Computed values

r²SCAN gives Sc3CuGa2 (space group P4/mmm) a plasma frequency of 3.45 eV, a rms Fermi velocity of 4.08 ×10⁵ m/s, a resistivity times mean free path of 17.8 ×10⁻¹⁶ Ω m², a lowest plasma frequency of 3.16 eV, a highest plasma frequency of 3.59 eV and a resistivity times mean free path along best axis of 16.8 ×10⁻¹⁶ Ω m².

HSE06 predicts that KEuP<sub>4</sub>O<sub>12</sub> (space group P2<sub>1</sub>/c) has a calculated band gap of 3.7 eV.

Experiment gives PbFe2(AsO4)2(OH)2 (carminite, Cccm) a density of 5.22 g/cm³. r²SCAN+U predicts that mawbyite (PbFe<sub>2</sub>(AsO<sub>4</sub>)<sub>2</sub>(OH)<sub>2</sub>) has an energy above hull of 6 meV/atom, a density of 5.30 g/cm³ and a formation energy with spin-orbit coupling of -1.465 eV/atom.

r²SCAN+rVV10 predicts that TlGa(SeO<sub>4</sub>)<sub>2</sub> (space group P321) has a density of 5.22 g/cm³ and a cohesive energy of 3.81 eV/atom.

r²SCAN+rVV10 predicts that P4/nmm BiOI(001) on C2/m Gd3BiO3(100) has a work of separation of 0.48 J/m² and a shortest distance across of 3.30 Å.

r²SCAN, for the best-conducting or the mean polarisation predicts that Mn<sub>3</sub>Fe (space group Pmmm) (remark: above a zero of ε1 at 1.82 eV that is too damped to count) has an energy of the lowest plasmon for the best-conducting or the mean polarisation of 14.76 eV.

When HgSe (F-43m) at ambient pressure is measured, the highest zone-centre phonon is 132 cm⁻¹ (far-infrared reflectivity). PET-MAD-S 1.6+D3(BJ) (machine-learned potential) predicts that cinnabar-type mercury(II) selenide (space group P3<sub>2</sub>21) (P = 1 GPa) (remark: without LO-TO splitting) has a top optical phonon of 226 cm-1.

r²SCAN+rVV10 gives C14H14CuN8O12 (space group P-1) an energy above hull of 437 meV/atom, a cohesive energy of 4.71 eV/atom and a density of 1.98 g/cm³.

Experimentally, VSe (P63/mmc) has a volume of 16.59 Å³/atom (diffraction). PET-OMat-S (machine-learned potential) predicts that VSe (space group Pnma) has a volume of 16 Å³/atom.

r²SCAN with HSE06 band edges gives nitrogen substituting for oxygen in Ba<sub>2</sub>MgB<sub>6</sub>O<sub>12</sub> (space group R-3) (crystallographic site 18f, atomic coordinates (0.05, 0.22, 0.41)) a transition level below conduction band (+1/0) of 6.85 eV, a transition level above valence band (0/-1) of 2.56 eV and a transition level below conduction band (0/-1) of 4.63 eV.

r²SCAN+U predicts that the (110) surface of NiO (space group Fm-3m) (ending in NiO over NiO) has a surface energy of 2.3 J/m2.

r²SCAN + SOC predicts that Mn<sub>2</sub>Pd<sub>6</sub>B (space group P4/mmm) has a spin magnetisation of 0.83 T.